Simulation summary

| crystal | space group | measured | functional | result |
|---|---|---|---|---|
| FeTaO₄ | C2/m | - | r2SCAN + spin-orbit coupling | anisotropy constant K 0.27 MJ/m³; MAE 0.13 meV per magnetic atom |
| LaCrFeC2 | I-4m2 | - | r2SCAN + spin-orbit coupling | anisotropy constant K 1.04 MJ/m³; MAE 0.21 meV per magnetic atom; magnetic anisotropy field HK 5.4 T; κ (magnetic hardness) 2.34; theoretical maximum energy product 48 kJ/m³; spin magnetization 0.49 T |
| NbNi5Pt6 | Cmmm | - | r2SCAN + spin-orbit coupling | anisotropy constant K 1.65 MJ/m³; MAE 0.34 meV per magnetic atom; magnetic anisotropy field HK 13 T; κ (magnetic hardness) 4.46; theoretical maximum energy product 21 kJ/m³; spin magnetization 0.32 T |
| MnAu₈Zn₂ | C2/m | - | r2SCAN + spin-orbit coupling | anisotropy constant K 0.28 MJ/m³; MAE 0.32 meV per magnetic atom; magnetic anisotropy field HK 2.4 T; κ (magnetic hardness) 2.05; theoretical maximum energy product 16 kJ/m³; spin magnetization 0.29 T |
| Fe₂Pd₈Zn | C2/m | - | r2SCAN + spin-orbit coupling | anisotropy constant K 0.73 MJ/m³; MAE 0.36 meV per magnetic atom; magnetic anisotropy field HK 2.9 T; κ (magnetic hardness) 1.52; theoretical maximum energy product 79 kJ/m³; spin magnetization 0.63 T |
| Mn2PdPt5 | Pbam | - | r2SCAN + spin-orbit coupling | anisotropy constant K 0.77 MJ/m³; MAE 0.29 meV per magnetic atom; magnetic anisotropy field HK 2.1 T; κ (magnetic hardness) 1.08; theoretical maximum energy product 165 kJ/m³; spin magnetization 0.91 T |
| Sc₃Co₈Sn | P3m1 | - | r2SCAN + spin-orbit coupling | anisotropy constant K 0.91 MJ/m³; MAE 0.12 meV per magnetic atom; magnetic anisotropy field HK 2.9 T; κ (magnetic hardness) 1.35; theoretical maximum energy product 126 kJ/m³; spin magnetization 0.79 T |
| BaCrCoP₂ | I-4m2 | - | r2SCAN + spin-orbit coupling | anisotropy constant K -0.32 MJ/m³; MAE -0.095 meV per magnetic atom; spin magnetization 0.13 T |
| Mn2Pt9Zn | P4/mmm | - | r2SCAN + spin-orbit coupling | anisotropy constant K -0.22 MJ/m³; MAE -0.12 meV per magnetic atom; spin magnetization 0.58 T |
| CdZnMnTe₃ | Imm2 | - | r2SCAN + spin-orbit coupling | anisotropy constant K 0.014 MJ/m³; MAE 0.016 meV per magnetic atom |
| RbVBr₃ | P6₃cm | - | r2SCAN + spin-orbit coupling | anisotropy constant K -0.095 MJ/m³; MAE -0.088 meV per magnetic atom |
| Ti₄NbFe₅ | P4/mmm | - | r2SCAN + spin-orbit coupling | anisotropy constant K 0.073 MJ/m³; MAE 0.030 meV per magnetic atom |
| C10H8ClMnN3O2 | P-1 | - | r2SCAN + spin-orbit coupling | anisotropy constant K 0.043 MJ/m³; MAE 0.071 meV per magnetic atom |
| K₂VAs₂ | Ibam | - | r2SCAN + spin-orbit coupling | anisotropy constant K 0.49 MJ/m³; MAE 0.45 meV per magnetic atom |
| CrFe₅Co₆ | Immm | - | r2SCAN + spin-orbit coupling | anisotropy constant K 0.074 MJ/m³; MAE 0.0053 meV per magnetic atom; magnetic anisotropy field HK 0.080 T; κ (magnetic hardness) 0.13; theoretical maximum energy product 143 kJ/m³; spin magnetization 2.34 T |
| NbFe₂Pt₈ | C2/m | - | r2SCAN + spin-orbit coupling | anisotropy constant K 3.86 MJ/m³; MAE 2.0 meV per magnetic atom; magnetic anisotropy field HK 17 T; κ (magnetic hardness) 3.85; theoretical maximum energy product 65 kJ/m³; spin magnetization 0.57 T |
| Co3MnO8 | P63mc | - | r2SCAN + spin-orbit coupling | anisotropy constant K -0.23 MJ/m³; MAE -0.041 meV per magnetic atom |
| rock-salt MnN | Fm-3m | - | r2SCAN + spin-orbit coupling | anisotropy constant K -1.08 MJ/m³; MAE -0.12 meV per magnetic atom |
| K₃FeAs₂ | Ibam | - | r2SCAN + spin-orbit coupling | anisotropy constant K 0.11 MJ/m³; MAE 0.13 meV per magnetic atom |
| Co₂Ni₅Pt | Immm | - | r2SCAN + spin-orbit coupling | anisotropy constant K 2.26 MJ/m³; magnetic anisotropy field HK 5.7 T; κ (magnetic hardness) 1.69; theoretical maximum energy product 197 kJ/m³; spin magnetization 0.99 T |
| TiVP₂ | P-3m1 | - | r2SCAN + spin-orbit coupling | anisotropy constant K 0.039 MJ/m³; MAE 0.015 meV per magnetic atom |
| Fe₂Rh | Cmcm | - | r2SCAN + spin-orbit coupling | anisotropy constant K 0.062 MJ/m³; MAE 0.0075 meV per magnetic atom; spin magnetization 2.13 T |
| SrMnIn₄ | Cmcm | - | r2SCAN + spin-orbit coupling | anisotropy constant K 0.067 MJ/m³; MAE 0.064 meV per magnetic atom; spin magnetization 0.28 T |
| Tl3CdMn2F9 | P-3m1 | - | r2SCAN + spin-orbit coupling | anisotropy constant K -0.025 MJ/m³; MAE -0.019 meV per magnetic atom |
| KCrSe₂ | R-3m | saturation moment per atom 0.6825 μB (in a saturating field, 2 K, vibrating-sample magnetometry) | r2SCAN + spin-orbit coupling | anisotropy constant K -0.040 MJ/m³; MAE -0.023 meV per magnetic atom; spin magnetization 0.37 T |
| La3FeAl3Ge2 | P-62m | - | r2SCAN + spin-orbit coupling | anisotropy constant K -0.60 MJ/m³; MAE -0.76 meV per magnetic atom |
| Fe₃Ni₂ | R-3m | Fe0.6Ni0.4 (alloy, L1_0, P4/mmm): saturation magnetisation 1.847 T (film); Ni0.4Fe0.6 (alloy, Fm-3m): magnetic anisotropy constant 0.001 MJ/m³ (single crystal, 298 K, nominal composition) | r2SCAN + spin-orbit coupling | anisotropy constant K -1.27 MJ/m³; MAE -0.090 meV per magnetic atom; spin magnetization 2.01 T |
| MnSn₂F₆ | C2/c | - | r2SCAN + spin-orbit coupling | anisotropy constant K 0.046 MJ/m³; MAE 0.047 meV per magnetic atom; spin magnetization 0.36 T |
| Rh₈Zn | I4/mmm | - | r2SCAN + spin-orbit coupling | anisotropy constant K 2.14 MJ/m³; MAE 0.21 meV per magnetic atom; magnetic anisotropy field HK 16 T; κ (magnetic hardness) 5.02; theoretical maximum energy product 21 kJ/m³; spin magnetization 0.33 T |
| CoRh₆Pd | C2/m | - | r2SCAN + spin-orbit coupling | anisotropy constant K 0.37 MJ/m³; MAE 0.25 meV per magnetic atom |
| alpha-PbO2-type MnF₂ | - | - | r2SCAN + spin-orbit coupling | anisotropy constant K 0.17 MJ/m³; MAE 0.040 meV per magnetic atom |
| VCo₂Pt₈ | C2/m | - | r2SCAN + spin-orbit coupling | anisotropy constant K 4.68 MJ/m³; MAE 1.5 meV per magnetic atom; magnetic anisotropy field HK 38 T; κ (magnetic hardness) 7.80; theoretical maximum energy product 19 kJ/m³; spin magnetization 0.31 T |